Computed values

hexagonal Fe₃CeB₂ [P6/mmm, #191] | DFT (PBEsol) | magnetic moment 0.08 μB/atom
GeAs4Te7 [P-3m1], Pb on Te's site | the study of a defect (r2SCAN+rVV10, against HSE06's band edges) | E_form (mid-gap Fermi level, growth conditions favoring the defect) 0.92 eV
tetragonal ZnCdMg₃₀O₃₂ [P4/mmm, #123], at 600 K | r2SCAN meta-GGA | cutoff frequency for 50% of the phonon heat transport 67 cm⁻¹ | cutoff frequency for 90% of the phonon heat transport 299 cm⁻¹
Ba2Ag3Zn4Sn [P-4m2] | r2SCAN meta-GGA | ε′(633 nm) -13 | imaginary part of the relative permittivity at 633 nm 20
ScMg3Ag2 [P63/mmc] | r2SCAN meta-GGA | Sc 3d PDOS at EF (states/eV/Sc atom) 1.97 | Ag 4d PDOS at EF (states/eV/Ag atom) 0.049
BaLaAuTe3 [Cmcm], holes | r2SCAN with spin–orbit coupling (remark: The undoped crystal's own electrons and holes change the coefficient by 10 μV/K or more up to 10¹⁸ per cm³ at 900 K, and the second set's often at heavier doping and lower temperature too. Those values hang on the gap, and on giving electrons and holes the same relaxation time. r2SCAN usually makes a gap too narrow. HSE06 gives these bands a gap of 1.17 eV) | thermoelectric power (TEP) at room temperature with doping of 1e+18 per cubic centimetre 390 μV/K | thermoelectric power (TEP) at room temperature with doping of 1e+19 per cubic centimetre 206 μV/K | thermoelectric power (TEP) at room temperature with doping of 1e+20 per cubic centimetre 91 μV/K | thermoelectric power (TEP) at room temperature with doping of 1e+21 per cubic centimetre 27 μV/K
CuGa2AsTe2 [I-4m2] | HSE06 with spin–orbit coupling | undoped conductivity σ divided by scattering time τ at 600 K 0.0013 ×10¹⁸ per Ω m s | undoped conductivity σ divided by scattering time τ at 900 K 0.039 ×10¹⁸ per Ω m s
monoclinic Al₂Ga₃As₄Sb [Cm, #8] | GFN1-xTB (tight binding) | lowest optical-branch frequency at the BZ center (negative for an imaginary mode) 30.72 cm⁻¹
tetragonal BaRb₂H₄ [I4̄2d, #122] | r2SCAN meta-GGA | n-type DOS effective mass 2.4 m_0 | Nc at room temperature 9.3e+19 cm^-3 | energy offset of the second conduction band from the first 0.55 eV | hole effective mass 2.9 m_0 | effective hole mass for density of states calculations 5.1 m_0 | Nv at room temperature 2.9e+20 cm^-3
monoclinic HgTl₂Br₈ [C2/m, #12] | r2SCAN with spin–orbit coupling | spin splitting ΔEVB 0.00 meV | VB spin-splitting coefficient α 0.00 eV Å | spin splitting ΔCB 0.00 meV | k-linear conduction-band spin-splitting coefficient 0.00 eV Å
KMgP3O9 [P-6c2], holes | r2SCAN with spin–orbit coupling | thermoelectric power (TEP) at room temperature with doping of 1e+18 per cubic centimetre 707 μV/K | thermoelectric power (TEP) at room temperature with doping of 1e+19 per cubic centimetre 509 μV/K | thermoelectric power (TEP) at room temperature with doping of 1e+20 per cubic centimetre 310 μV/K | thermoelectric power (TEP) at room temperature with doping of 1e+21 per cubic centimetre 116 μV/K
cubic BAsO₃ [P2₁3, #198] | r2SCAN meta-GGA | magnetic moment 0.00 μB/atom
TcC4H6S4 [C2/m] | r2SCAN+rVV10 | C46 0.1 GPa
Mg3ZnO4 [Pm-3m] | r2SCAN meta-GGA | bulk modulus B 173 GPa
monoclinic V₃LaBa₃O₁₂ [Cm, #8] | r2SCAN shifted to the HSE06 gap | n (E ∥ b, λ = 589 nm) 2.01 | refractive index n at 43° from [100] (λ = 589 nm) 2.02 | n (λ = 589 nm, E at 47° to c) 2.05
rhombohedral MoTiCoS₆ [R3̄m, #166] | r2SCAN+rVV10 | calculated density 4.15 g/cm³ | energy relative to the most stable decomposition products 63 meV/atom | cohesive energy of the solid 4.76 eV/atom | total DOS at the Fermi energy 0.12 per eV per atom
Ba3BiO3Cl3 [Pnma], at 300 K | r2SCAN+rVV10 | phonon frequency below which 50% of the heat is carried for a grain size of 100 nm 30 cm⁻¹ | phonon frequency below which 90% of the heat is carried for a grain size of 100 nm 142 cm⁻¹
tetragonal Zn₃PdTi₈ [P4/mmm, #123] | r2SCAN meta-GGA | calculated E_gap 0.00 eV
C12H10CrO3S [P21] | r2SCAN+rVV10 | ⟨V_Bader⟩(Cr) 8.8 Å3 | ⟨V_Bader⟩(H) 6.5 Å3 | ⟨V_Bader⟩(C) 9.7 Å3 | ⟨V_Bader⟩(O) 19.5 Å3 | ⟨V_Bader⟩(S) 28.2 Å3
Fe2Ni [Cmcm] | r2SCAN meta-GGA | rate of change of the top mode's frequency with pressure 3.2 cm-1/GPa | γi of the highest-frequency mode 1.85 | minimum of −∂ln ωi/∂ln V over modes with ωi ≥ 50 cm-1 1.12 | bulk modulus B 185 GPa [experiment: Fe2Ni (alloy, Fm-3m): bulk modulus 101.6 GPa (298 K, adiabatic)]
monoclinic SnPt₆Ba₂P [C2/m, #12] | r2SCAN meta-GGA | N(EF) 0.32 per eV per atom
monoclinic Bi₂In₂Au₃ [C2/m, #12] | r2SCAN+rVV10 | Au 5d orbital occupancy per atom 9.6 | occupied Au 5d band center relative to the Fermi level -4.92 eV | In 5s orbital occupancy per atom 1.5 | occupied In 5s band center relative to the Fermi level -4.96 eV | In 5p orbital occupancy per atom 1.9 | occupied In 5p band center relative to the Fermi level -3.70 eV
tetragonal ZnCuBa₄ [P4/mmm, #123], on the lattice of Ba4AgZn | HSE06 hybrid DFT | calculated E_gap 0.00 eV
SrMn2F6 [P-31m] | r2SCAN+U | G 23.0 GPa | modulus of elasticity in tension 61.8 GPa | Poisson's ratio (μ) 0.34 | calculated density 3.76 g/cm³ | K 64.0 GPa | elastic anisotropy index Aᵁ 1.3
triclinic AlBi₂Se₂BrCl₄ [P1̄, #2] | r2SCAN+rVV10 shifted to the HSE06 gap | calculated absorption onset relative to the band gap 0.52 eV | direct-transition absorption onset at α = 10 × 10⁴ cm⁻¹ 3.07 eV | direct contribution to the absorption coefficient at 589 nm 0.00 per μm | theoretical maximum power conversion efficiency of a 0.5 μm thick solar cell from direct absorption 10.9 %
hexagonal Al₆ScY₂ [P6/mmm, #191] | r2SCAN meta-GGA | smallest aluminum–aluminum separation d_min 2.58 Å | nearest-neighbour bond length d(Sc–Al) 3.09 Å | nearest-neighbour bond length d(Y–Al) 3.13 Å
Ir(100)/WO₃(001) interface | r2SCAN+rVV10 with HSE06 band edges (remark: this method failed a lab check: a barrier's change between two metals on one substrate) | electron injection barrier -0.545 eV | hole injection barrier 2.21 eV
In3GaTe4 [I-42m] | r2SCAN+rVV10 | N(EF) 0.032 per eV per atom
rhombohedral Mn₃WSi₄ [R3, #146] | r2SCAN meta-GGA | magnetic moment 0.90 μB/atom
Y2IrGe2 [P4/mbm] | r2SCAN meta-GGA | interband contribution to ε2 at 3 eV 16 | interband contribution to ε2 at 5 eV 9.9
UNiSb2 [P4/nmm] | r2SCAN meta-GGA | calculated density 10 g/cm³
FeSi-type RuSi [P2₁3, #198], neutral vacancy on the ruthenium sublattice, Ru-rich | r2SCAN meta-GGA | formation energy without structural relaxation 2.31 eV | net magnetic moment change Δμ 0.0 μ_B